{"formula": "monoclinic Mn1 Ni2 Se3", "sg": "P21/m", "xc": "r2SCAN+rVV10", "average Bader volume of Ni [Å3]": 11.9, "average Bader volume of Mn [Å3]": 10.9, "average Bader volume of Se [Å3]": 26.1}
{"formula": "rhombohedral Co1 N6 Na3 O12", "sg": "R-3", "xc": "r2SCAN+U", "electron density-of-states effective mass [m_e]": 11, "conduction-band effective DOS at 300 K [per cm³]": 9.4e+20, "energy offset of the second conduction band from the first [eV]": 0.00, "hole effective mass mp* [m_e]": 2.7, "valence-band density-of-states effective mass [m_e]": 9.5, "valence-band effective DOS at 300 K [per cm³]": 7.4e+20}
{"formula": "rhombohedral Ag7 Bi1 F12", "sg": "R-3", "xc": "DFT (r2SCAN)", "ρλ along the worst axis [×10⁻¹⁶ Ω m²]": 180, "degree of transport spin polarisation [%]": -100}
{"formula": "tetragonal Cl1 Co1 La1 Nb2 O7", "sg": "P4/mmm", "xc": "hybrid DFT (HSE06)", "highest spin moment of any atom [μ_B]": 2.717, "experimental value": "ordered moment 3.5 μB (for Co, neutron powder diffraction)"}
{"formula": "NaBa3BiO6", "sg": "R-3c", "xc": "DFT (r2SCAN)", "electron Fröhlich coupling constant": 2.45, "polaron binding energy for electrons [meV]": 124, "electron polaron mass [m_e]": 0.96, "hole Fröhlich parameter αh": 5.00, "binding energy E_pol of a hole polaron [meV]": 265}
{"formula": "tetragonal Ag1 Ni3 Sb4 Sr2", "sg": "P-4m2", "xc": "DFT (r2SCAN)", "average Bader volume of Sr [Å3]": 18.9, "average Bader volume of Ni [Å3]": 16.6, "average Bader volume of Ag [Å3]": 20.9, "average Bader volume of Sb [Å3]": 27.4}
{"formula": "trigonal Ca1 Mg2 S3", "sg": "P-3m1", "xc": "DFT (r2SCAN)", "remark": "without LO-TO splitting", "top zone-centre optical mode [1/cm]": 373}
{"formula": "hexagonal Co1 Te1", "sg": "P63/mmc", "case": "double counting: fixed, kelvin: 600", "xc": "PBEsol+DMFT at 600 K with a fixed double counting, paramagnetic", "paramagnetic DMFT band gap [eV]": 0.0, "DMFT mass enhancement": 2.30, "Sommerfeld coefficient γ per formula unit from DMFT [mJ/(mol K²)]": 10.0, "largest long-lived local moment along one axis in paramagnetic DMFT [μ_B]": 0.70, "highest DMFT-calculated instantaneous local moment along the quantization axis [μ_B]": 1.51}
{"formula": "tetragonal Ca1 Co4 P4 Pr1", "sg": "P4/mmm", "xc": "DFT (r2SCAN)", "formation energy from the elements [eV per atom]": -0.92}
{"formula": "(0001) rhombohedral C2 Nb3 surface", "sg": "R-3c", "case": "film 12.5 angstroms in thickness", "xc": "DFT-PBEsol", "surface formation energy [J m⁻²]": 3.51}
{"formula": "tetragonal Cu1 Mg30 Ni1 O32", "sg": "P4/mmm", "xc": "r2SCAN+U shifted to the HSE06 gap", "n(0)": 1.66, "high-frequency relative permittivity": 2.76, "refractive index at a wavelength of 589 nm": 1.68, "long-wavelength refractive-index anisotropy": 0.010, "birefringence Δn at 589 nm": 0.012, "Abbe's number": 70}
{"formula": "B1 NdTe(100) deposited on orthorhombic AlGaN2(010) [wurtzite (10-10)]", "xc": "r2SCAN+rVV10 with HSE06 band edges", "remark": "this method failed a lab check: a barrier's change between two metals on one substrate; 4f levels left out", "Schottky barrier Φn [eV]": 1.93, "Schottky barrier Φp [eV]": 2.45}
{"formula": "monoclinic Au3 Pd1 Zn2", "sg": "C2/m", "xc": "DFT (r2SCAN)", "absorption cross section per unit volume of a small sphere in water from 400 to 700 nm [μm²/μm³]": 26, "absorption cross section per unit volume of a small sphere in water from 700 to 1350 nm [μm²/μm³]": 3.0}
{"formula": "monoclinic Ag1 F6 Na1 Rb1", "sg": "C2", "xc": "DFT (r2SCAN)", "depth of the opposite-spin VBM below the overall VBM [eV]": 1.01, "opposite-spin CBM relative to the overall CBM [eV]": 0.32}
{"formula": "monoclinic Hg2 K2 O1 Rb2", "sg": "C2/m", "xc": "DFT (r2SCAN)", "real relative permittivity (n² − k²) at 633 nm": 1.4, "ε2 at 633 nm": 3.7}
{"formula": "rhombohedral Ga1 H1 K1", "sg": "R-3m", "xc": "MACE-MPA-0 (machine-learned potential)", "formation energy from the elements [eV per atom]": -0.22}
{"formula": "(10-14) rhombohedral Co1 Ni1 O2 surface", "sg": "R-3m", "case": "on: cation", "xc": "r2SCAN+U", "adsorption energy E_ads of CO on a surface metal or metalloid cation [eV]": -0.50, "adsorption energy E_ads of H2O on a surface metal or metalloid cation [eV]": -0.62, "adsorption energy difference (CO minus H2O) at a metal or metalloid cation site [eV]": 0.12}
{"formula": "triclinic B2 O5 Pb2", "sg": "P1", "xc": "DFT (r2SCAN)", "cell volume per atom [Å^3/atom]": 13.5}
{"formula": "hexagonal Ga1 Mn1 S7 Y3", "sg": "P63", "case": "absolute temperature 600 K", "xc": "DFT (r2SCAN)", "median heat-carrier MFP [nm]": 17, "median group speed of heat-conducting phonon modes [km s⁻¹]": 2.7, "thermal-conductivity-weighted median phonon lifetime [ps]": 4.9}
{"formula": "tetragonal Au4 Ba2 Ga1 Zn3", "sg": "P-4m2", "case": "neutral Au_{Zn} center (5-fold site), 30-atom supercell", "xc": "rev-vdW-DF2", "D(E) averaged from about 0.4 eV below to about 0.4 eV above EF [states/eV per atom]": 0.454}
{"formula": "W2Pb2S5Se3", "sg": "P3m1", "case": "at 2 GPa", "xc": "r2SCAN+rVV10", "remark": "doubtful: two programs disagree under rev-vdW-DF2", "lattice parameter c [Å]": 23.49}
{"formula": "monoclinic Ca2 O6 Ru1 Sn1", "sg": "P21/c", "xc": "DFT (r2SCAN)", "number of electrons in occupied 2p states per O atom": 5.1, "centroid of the occupied O 2p PDOS (E_VBM = 0) [eV]": -3.90}
{"formula": "(11-20) trigonal As1 Ba1 Tl1 surface", "sg": "P3m1", "case": "film 6.9 angstroms in thickness", "xc": "optB88-vdW", "remark": "doubtful: it includes the strain energy of another functional's geometry", "surface formation energy [J m⁻²]": 0.57}
{"formula": "rhombohedral Br1 O1 Pa1", "sg": "R-3m", "xc": "r2SCAN+rVV10", "absolute value of the nuclear quadrupole coupling constant of bromine [MHz]": 25.7, "highest-frequency Br NQR line [MHz]": 12.9}